DFT results

LDA run on Sc3SnB (space group Pm-3m, No. 221), compare: elements finished: volume in LDA = 18.86 Å³ per atom, formation energy in LDA = -0.646 eV per atom [experimental value: volume = 19.10 Å³/atom (diffraction)]
r²SCAN run on Ge2WO5 (space group C2, No. 5) finished: volume = 16.2 Å³/atom